{"formula": "trigonal W2Mo2CrN5", "sg": "P3m1", "case": "ordered P3m1 structure with 9% unlike-atom pairs", "xc": "PBEsol+DMFT", "Sommerfeld parameter γ [mJ/(mol K²)]": 39.86}
{"formula": "monoclinic NaTi5Se8", "sg": "C2/m", "xc": "r²SCAN", "energy above the hull (EAH) [meV/atom]": 16, "crystal binding energy relative to isolated atoms [eV/atom]": 4.55, "DOS at E_F [per eV per atom]": 0.32, "γ_band [mJ/(mol K²)]": 10.8, "theoretical density [g/cm3]": 4.95}
{"formula": "monoclinic Sc4SiTe3", "sg": "P2/c", "xc": "r²SCAN+rVV10, harmonic, at constant volume", "harmonic heat capacity C_V at 298 K (r2SCAN) [J/(mol K)]": 187.2}
{"formula": "langasite-type CTGS (Ca3Ga3TaSi2O14)", "xc": "r²SCAN", "molar heat capacity at constant volume at 50 K [J/(mol K)]": 71, "molar heat capacity at constant volume at 100 K [J/(mol K)]": 179, "molar heat capacity at constant volume at 200 K [J/(mol K)]": 324, "molar heat capacity at constant volume at 298 K [J/(mol K)]": 412, "molar heat capacity at constant volume at 600 K [J/(mol K)]": 518, "molar heat capacity at constant volume at 1000 K [J/(mol K)]": 552, "measured": "heat capacity 450.6 J/(mol K) (single crystal, 300 K)"}
{"formula": "trigonal Sb4PTe7", "sg": "P-3m1", "xc": "r²SCAN+rVV10", "energy above the hull (EAH) [meV/atom]": 90, "crystal binding energy relative to isolated atoms [eV/atom]": 2.70, "DOS at E_F [per eV per atom]": 0.34, "γ_band [mJ/(mol K²)]": 9.7, "theoretical density [g/cm3]": 6.30, "energy of formation including the spin-orbit interaction [eV/atom]": -0.011}
{"formula": "anti-CdI2-type dititanium oxide (Ti2O)", "xc": "PBEsol+DMFT", "Sommerfeld parameter γ [mJ/(mol K²)]": 3.030}
{"formula": "monoclinic Ni3In2Te2", "sg": "C2/m", "xc": "PBEsol+DMFT", "Sommerfeld parameter γ [mJ/(mol K²)]": 7.826}
{"formula": "rhombohedral In3Ga3Sn", "sg": "R-3", "xc": "r²SCAN", "energy above the hull (EAH) [meV/atom]": 108, "crystal binding energy relative to isolated atoms [eV/atom]": 2.60, "DOS at E_F [per eV per atom]": 0.36, "γ_band [mJ/(mol K²)]": 5.95, "theoretical density [g/cm3]": 6.71, "energy of formation including the spin-orbit interaction [eV/atom]": 0.109}
{"formula": "rhombohedral Rh2NiAl4", "sg": "R-3m", "case": "(0001) surface plane, 6.7 Å thick", "xc": "PBEsol+DMFT", "Sommerfeld parameter γ [mJ/(mol K²)]": 8.526}
{"formula": "B19 WIr", "sg": "Pmma", "xc": "r²SCAN", "vibrational entropy S_vib at T = 50 K [J/(mol K)]": 5.2, "vibrational entropy S_vib at T = 100 K [J/(mol K)]": 22.2, "vibrational entropy S_vib at T = 200 K [J/(mol K)]": 50.4, "vibrational entropy S_vib at T = 298 K [J/(mol K)]": 69.0, "vibrational entropy S_vib at T = 600 K [J/(mol K)]": 103.2, "vibrational entropy S_vib at T = 1000 K [J/(mol K)]": 128.4}
{"formula": "Cu2Co2PtNi", "sg": "P4/mmm", "case": "+1% biaxial strain in the (001) plane", "xc": "PBEsol+DMFT", "Sommerfeld parameter γ [mJ/(mol K²)]": 137.22}
{"formula": "orthorhombic Y2Ni2Ag", "sg": "Cmmm", "xc": "r²SCAN", "energy above the hull (EAH) [meV/atom]": 0.0, "crystal binding energy relative to isolated atoms [eV/atom]": 4.45, "DOS at E_F [per eV per atom]": 0.77, "γ_band [mJ/(mol K²)]": 9.05, "theoretical density [g/cm3]": 6.87}
{"formula": "tetragonal VFe5Cu2", "sg": "I4/mmm", "xc": "PBEsol+DMFT", "Sommerfeld parameter γ [mJ/(mol K²)]": 141.12}
{"formula": "triclinic Ag2PdRuF8", "sg": "P-1", "xc": "r²SCAN", "vibrational entropy S_vib at T = 50 K [J/(mol K)]": 59, "vibrational entropy S_vib at T = 100 K [J/(mol K)]": 139, "vibrational entropy S_vib at T = 200 K [J/(mol K)]": 270, "vibrational entropy S_vib at T = 298 K [J/(mol K)]": 367, "vibrational entropy S_vib at T = 600 K [J/(mol K)]": 559, "vibrational entropy S_vib at T = 1000 K [J/(mol K)]": 708}
{"formula": "hexagonal Ni2HfSn", "sg": "P6_3/mmc", "xc": "r²SCAN", "energy above the hull (EAH) [meV/atom]": 46, "crystal binding energy relative to isolated atoms [eV/atom]": 5.23, "DOS at E_F [per eV per atom]": 0.71, "γ_band [mJ/(mol K²)]": 6.64, "theoretical density [g/cm3]": 11.05, "energy of formation including the spin-orbit interaction [eV/atom]": -0.500, "measured": "Ni2HfSn (AlCu2Mn type, Fm-3m): density 11.35 g/cm³ (powder, X-ray density); Ni2HfSn (Heusler, Fm-3m): Sommerfeld coefficient 6.36 mJ/(mol K²)"}
{"formula": "amorphous Ge36In5Se59", "xc": "r²SCAN+rVV10", "remark": "a learned potential made the glass", "vibrational entropy at 300 K [k_B per atom]": 4.82, "zero-point energy [meV/atom]": 27.0}
{"formula": "LaSc2Al3", "sg": "P4/mmm", "xc": "r²SCAN", "energy above the hull (EAH) [meV/atom]": 46, "crystal binding energy relative to isolated atoms [eV/atom]": 4.22, "DOS at E_F [per eV per atom]": 0.52, "γ_band [mJ/(mol K²)]": 7.32, "theoretical density [g/cm3]": 3.93}
{"formula": "LiH2PO4", "sg": "Pna21", "xc": "r²SCAN", "vibrational entropy S_vib at T = 50 K [J/(mol K)]": 8.0, "vibrational entropy S_vib at T = 100 K [J/(mol K)]": 26.4, "vibrational entropy S_vib at T = 200 K [J/(mol K)]": 66.4, "vibrational entropy S_vib at T = 298 K [J/(mol K)]": 102.4, "vibrational entropy S_vib at T = 600 K [J/(mol K)]": 192.0, "vibrational entropy S_vib at T = 1000 K [J/(mol K)]": 275.2}
{"formula": "rhombohedral BCAO (BaCo2(AsO4)2)", "sg": "R-3", "xc": "r²SCAN+U", "vibrational entropy S_vib at T = 50 K [J/(mol K)]": 23, "vibrational entropy S_vib at T = 100 K [J/(mol K)]": 77, "vibrational entropy S_vib at T = 200 K [J/(mol K)]": 185, "vibrational entropy S_vib at T = 298 K [J/(mol K)]": 273, "vibrational entropy S_vib at T = 600 K [J/(mol K)]": 464, "vibrational entropy S_vib at T = 1000 K [J/(mol K)]": 621}
{"formula": "trigonal lithium hexafluorohafnate (Li2HfF6)", "sg": "P-31m", "xc": "r²SCAN", "molar heat capacity at constant volume at 50 K [J/(mol K)]": 27.9, "molar heat capacity at constant volume at 100 K [J/(mol K)]": 81.9, "molar heat capacity at constant volume at 200 K [J/(mol K)]": 153.9, "molar heat capacity at constant volume at 298 K [J/(mol K)]": 185.4, "molar heat capacity at constant volume at 600 K [J/(mol K)]": 213.3, "molar heat capacity at constant volume at 1000 K [J/(mol K)]": 220.5}
{"formula": "Pt4Ni5", "case": "(100)-oriented slab, roughly 8 Å in thickness, a {110} face of the cubic parent, outermost nickel substituted with cobalt", "xc": "PBEsol+DMFT", "Sommerfeld parameter γ [mJ/(mol K²)]": 259.74}
{"formula": "orthorhombic dimolybdenum carbide", "xc": "r²SCAN with the coupling to phonons", "r2SCAN electronic specific heat coefficient γ, including any spin-orbit correction [mJ/(mol K²)]": 6.40, "measured": "Sommerfeld coefficient 6.81 mJ/(mol K²) (alpha-Mo2C, orthorhombic, polycrystal, nominal composition Mo0.65C0.35, calorimetry)"}
{"formula": "Sc3Ir4Sn", "sg": "R-3m", "xc": "r²SCAN", "energy above the hull (EAH) [meV/atom]": 48, "crystal binding energy relative to isolated atoms [eV/atom]": 6.38, "DOS at E_F [per eV per atom]": 0.29, "γ_band [mJ/(mol K²)]": 5.36, "theoretical density [g/cm3]": 12.74, "energy of formation including the spin-orbit interaction [eV/atom]": -0.873}
{"formula": "orthorhombic Ba3Au4", "sg": "Cmcm", "xc": "r²SCAN", "energy above the hull (EAH) [meV/atom]": 40, "crystal binding energy relative to isolated atoms [eV/atom]": 3.59, "DOS at E_F [per eV per atom]": 0.62, "γ_band [mJ/(mol K²)]": 10.15, "theoretical density [g/cm3]": 9.27, "energy of formation including the spin-orbit interaction [eV/atom]": -0.743}
{"formula": "monoclinic Zn3Al24O40", "sg": "Cm", "xc": "r²SCAN, harmonic, at constant volume", "harmonic heat capacity C_V at 298 K (r2SCAN) [J/(mol K)]": 1099}
{"formula": "cubic Ba2SrSeO6", "sg": "Fm-3m", "xc": "GGA-PBEsol", "linear CTE α_avg (300 K) [×10⁻⁶ K⁻¹]": 11.77, "Grüneisen constant γ at 300 K": 1.791, "heat capacity at 300 K under constant pressure [J/(mol K)]": 204.9, "entropy at 298.15 K [J/(mol K)]": 252.0, "minimum optical phonon frequency ω_min at the Γ point (imaginary modes negative) [cm^-1]": 50.42}
{"formula": "orthorhombic CoTa4Te4", "sg": "Pbam", "xc": "r²SCAN+rVV10", "energy above the hull (EAH) [meV/atom]": 0.0, "crystal binding energy relative to isolated atoms [eV/atom]": 5.78, "DOS at E_F [per eV per atom]": 0.39, "γ_band [mJ/(mol K²)]": 8.19, "theoretical density [g/cm3]": 9.23, "energy of formation including the spin-orbit interaction [eV/atom]": -0.410}
{"formula": "MgNiZn", "sg": "Imma", "xc": "PBEsol+DMFT", "Sommerfeld parameter γ [mJ/(mol K²)]": 3.204}
{"formula": "Cu(HSeO3)2·2H2O", "sg": "P21/c", "xc": "r²SCAN+rVV10", "vibrational entropy S_vib at T = 50 K [J/(mol K)]": 24, "vibrational entropy S_vib at T = 100 K [J/(mol K)]": 78, "vibrational entropy S_vib at T = 200 K [J/(mol K)]": 184, "vibrational entropy S_vib at T = 298 K [J/(mol K)]": 272, "vibrational entropy S_vib at T = 600 K [J/(mol K)]": 473, "vibrational entropy S_vib at T = 1000 K [J/(mol K)]": 648}
{"formula": "orthorhombic HfCuB", "sg": "Cmcm", "xc": "r²SCAN", "energy above the hull (EAH) [meV/atom]": 22, "crystal binding energy relative to isolated atoms [eV/atom]": 6.09, "DOS at E_F [per eV per atom]": 0.23, "γ_band [mJ/(mol K²)]": 1.65, "theoretical density [g/cm3]": 11.31, "energy of formation including the spin-orbit interaction [eV/atom]": -0.605}
{"formula": "6H-rubidium zinc fluoride (RbZnF3)", "xc": "r²SCAN", "molar heat capacity at constant volume at 50 K [J/(mol K)]": 30.0, "molar heat capacity at constant volume at 100 K [J/(mol K)]": 68.0, "molar heat capacity at constant volume at 200 K [J/(mol K)]": 101.5, "molar heat capacity at constant volume at 298 K [J/(mol K)]": 113.0, "molar heat capacity at constant volume at 600 K [J/(mol K)]": 121.5, "molar heat capacity at constant volume at 1000 K [J/(mol K)]": 123.5}
{"formula": "CaB2C2", "sg": "I4/mcm", "xc": "r²SCAN", "minimum optical phonon frequency ω_min at the Γ point (imaginary modes negative) [cm^-1]": 210.5, "linear CTE α_avg (300 K) [×10⁻⁶ K⁻¹]": 6.539, "Grüneisen constant γ at 300 K": 1.031, "heat capacity at 300 K under constant pressure [J/(mol K)]": 68.30, "entropy at 298.15 K [J/(mol K)]": 53.45}